When AlAs3In3P in Cm is calculated with PET-OMat-S (machine-learned potential), the volume is 21.9 Å³/atom.
When Lu2Ge2Se5 in P-3m1 is calculated with r²SCAN+D4, the volume is 25.1 Å³/atom.
We ran MACE-MPA-0+D3(BJ) (machine-learned potential) on LuScTa2O8 in P2 and found that its volume is 12.1 Å³/atom.
We ran r²SCAN+D3(BJ) on GaNaSTe in P-3m1 and found that its volume is 26.2 Å³/atom.
When AuLuTe4Zn2 in R3m is calculated with r²SCAN+rVV10, the volume is 28.9 Å³/atom.
We ran r²SCAN on La3O3S in R-3 and found that its volume is 21.1 Å³/atom.
When LaY2GaO6 in Cc is calculated with r²SCAN, the volume is 14.1 Å³/atom.
When NaCl-type CCr (under biaxial strain of -1% in the (001) plane) is calculated with r²SCAN (remark: doubtful), the volume is 8.8 Å³/atom.
We ran PET-OMat-S (machine-learned potential) on ZnCd3Hg2S4Se2 in P1 and found that its volume is 26.5 Å³/atom.
When InLaTe2 in R3m is calculated with PET-OMat-S (machine-learned potential), the volume is 38.4 Å³/atom.
We ran r²SCAN on orthorhombic O3W in Pbcn (at 6 GPa) and found that its volume is 12.4 Å³/atom. Experimentally, O3W (P21/c) at ambient pressure has a volume of 13.22 Å³/atom (diffraction).
When YCuSi in Cmcm is calculated with r²SCAN+D3(BJ), the volume is 18.3 Å³/atom. Experimentally, YCuSi (P63/mmc) has a volume of 18.49 Å³/atom (diffraction).
We ran r²SCAN+U+rVV10 on Mn5O8 in C2/m and found that its volume is 10.4 Å³/atom. As measured, it has a volume of 10.42 Å³/atom (diffraction).
When AlLa2Rh3 in R-3m is calculated with r²SCAN, the volume is 19.2 Å³/atom.
We ran r²SCAN on F6SrTi in Fm-3m and found that its volume is 19.7 Å³/atom.
When AgBa2Cu in R3m is calculated with r²SCAN, the volume is 39.0 Å³/atom.
We ran GFN1-xTB (tight binding) on CdCu2I4 in P-42m and found that its volume is 34.0 Å³/atom.
When ordered Si0.5Ge0.5 in P3m1 is calculated with GGA-PBEsol, the volume is 21.2 Å³/atom.
When InZn2Zr3 in P4/mmm is calculated with r²SCAN, the volume is 19.5 Å³/atom.
When ordered Cd0.25Mg0.75O in R-3m is calculated with r²SCAN, the volume is 10.2 Å³/atom.
When Cu2Se4Sr in I41/a is calculated with GGA-PBEsol, the volume is 23.9 Å³/atom.
When BaLa2ZnO5 in I4/mcm is calculated with revPBE, the volume is 16.0 Å³/atom. In the lab, it shows a volume of 15.38 Å³/atom (diffraction).
We ran r²SCAN on Ge2Pt6Si in P-62m and found that its volume is 15.1 Å³/atom.
We ran r²SCAN+rVV10 on AgNa2P in Cmcm and found that its volume is 21.1 Å³/atom.